* Cd3Te2Se (Cc, #9), Se(i) defect: r²SCAN+rVV10 with HSE06 band edges transition level above valence band (+2/+1) 0.03 eV, transition level below conduction band (+2/+1) 1.44 eV, transition level above valence band (+1/0) 0.29 eV, transition level below conduction band (+1/0) 1.18 eV
* Pt2Ga2O7 (Fd-3m, #227): r2SCAN meta-GGA field gradient Vzz (Ga) -3.97 ×10²¹ V/m², field gradient's asymmetry (Ga) 0.00, quadrupole coupling size (Ga) 16.4 MHz, highest NQR line (Ga) 8.20 MHz
* LaPtSn3 (Cmmm, #65): r2SCAN meta-GGA reflectance (450 nm) 49 %, reflectance (550 nm) 53 %, reflectance (633 nm) 52 %, reflectance (650 nm) 52 %
* Sb2Se3 (P21/m, #11): r2SCAN meta-GGA lowest optical phonon at the zone centre (negative if imaginary) -39.41 cm⁻¹
* Y2Pd9Sn (P4/mmm): r2SCAN meta-GGA interband ε2 (0.5 eV) 44, interband ε2 (0.75 eV) 29, interband ε2 (1 eV) 22, interband ε2 (1.25 eV) 21, interband ε2 (1.5 eV) 26, interband ε2 (2 eV) 23
* spinel ZnRh2O4: r2SCAN meta-GGA mean on site force constant (Zn) 142 N/m, mean on site force constant (Rh) 519 N/m, mean on site force constant (O) 244 N/m
* K2OsO2Cl4 (I4/mmm, #139): r2SCAN meta-GGA mean Bader basin volume (K) 21.3 Å³, mean Bader basin volume (Os) 11.9 Å³, mean Bader basin volume (O) 18.4 Å³, mean Bader basin volume (Cl) 30.2 Å³
* TiAuZn2 (F-43m, #216): r2SCAN meta-GGA volume 15.3 Å³/atom
* BaZnSi3 (I-4m2): r²SCAN+D4+SOC density of states within about 0.2 eV of the Fermi level 0.328 states/eV per atom
* Bi2OS2 (P4/nmm, #129): derived from AMSET without the carriers' screening of phonons (r²SCAN's bands fitted to HSE06's, with spin-orbit coupling), and from the phonons' Boltzmann equation (r²SCAN+rVV10) peak figure of merit with holes at 300 K for the calculated lattice 0.145
* KCaBeCl5 (C2/c, #15): r²SCAN+rVV10 mean Bader charge (K) 0.88 e, mean Bader charge (Ca) 1.60 e, mean Bader charge (Be) 1.73 e, mean Bader charge (Cl) -0.84 e
* ScNi3Si2 (P6/mmm, #191): r2SCAN meta-GGA interband ε2 (0.5 eV) 26, interband ε2 (0.75 eV) 30, interband ε2 (1 eV) 30, interband ε2 (1.25 eV) 20, interband ε2 (1.5 eV) 17, interband ε2 (2 eV) 13
* Cu6Sn5 (C2/c, #15): DFT (PBEsol) lattice constant a 10.916 Å, lattice constant b 7.238 Å, lattice constant c 9.781 Å, cell angle β 98.63 degrees; vs observed: a = 11.022, b = 7.282, c = 9.827 Å (on the paper's own axes)
* AlMo4S8 (R3m, #160): r2SCAN meta-GGA energy above hull 0.0 meV/atom, cohesive energy 4.83 eV/atom, density 4.73 g/cm³
* TiCu2Al (P4/mmm, #123): DFT (PBEsol) density of states within about 0.4 eV of the Fermi level 0.630 states/eV per atom, spin polarisation near the Fermi level 2.19 %, largest spin moment on one atom 0.451 μB
* Zn/ZnS (110) interface: r2SCAN meta-GGA interface energy 0.807 J/m²
* NaYAg3Sc3Se8 (R-3m): r2SCAN meta-GGA volume 22.7 Å³/atom
* AlB3Sb4 (R3m, #160): OFR2 (remark: doubtful: it includes the strain energy of another functional's geometry) energy of formation 0.30 eV/atom
* (B3P4H16)(BF4) (P1, #1), (1-10) face: r²SCAN+rVV10 (remark: perhaps lowered by a distortion) surface energy 0.20 J/m2
* F-43m AlAs(110) on Fm-3m Rb2Se(110), fit 3: r²SCAN+rVV10 work of separation 0.572 J/m², shortest distance across 2.37 Å, interface dipole 2.51 eV
* Y3Mg3Ir2Pt (P-62m, #189): r2SCAN meta-GGA states at the Fermi level per eV per atom of its element (Y 4d) 0.80, states at the Fermi level per eV per atom of its element (Ir 5d) 0.36, states at the Fermi level per eV per atom of its element (Pt 5d) 0.12
* Ge2S3 (Pnma), holes: r²SCAN + spin-orbit coupling (remark: The undoped crystal's own electrons and holes change the coefficient by 10 μV/K or more up to 10¹⁹ per cm³ at 600 K and up to 10¹⁹ at 900 K, and the second set's often at heavier doping and lower temperature too. Those values, of which some even have their sign reversed, hang on the gap, and on giving electrons and holes the same relaxation time. r2SCAN usually makes a gap too narrow. HSE06 gives these bands a gap of 0.99 eV) highest power factor over relaxation time (300 K) 6.8 ×10¹⁰ W/(m K² s), highest power factor over relaxation time (600 K) 17 ×10¹⁰ W/(m K² s), highest power factor over relaxation time (900 K) 24 ×10¹⁰ W/(m K² s)
* Ta3NbRh4In2 (Amm2, #38): DFT-LDA density of states within about 0.4 eV of the Fermi level 0.718 states/eV per atom
* Zn3GaAsS3 (Pmm2, #25): G0W0 with spin-orbit coupling theoretical band gap 2.54 eV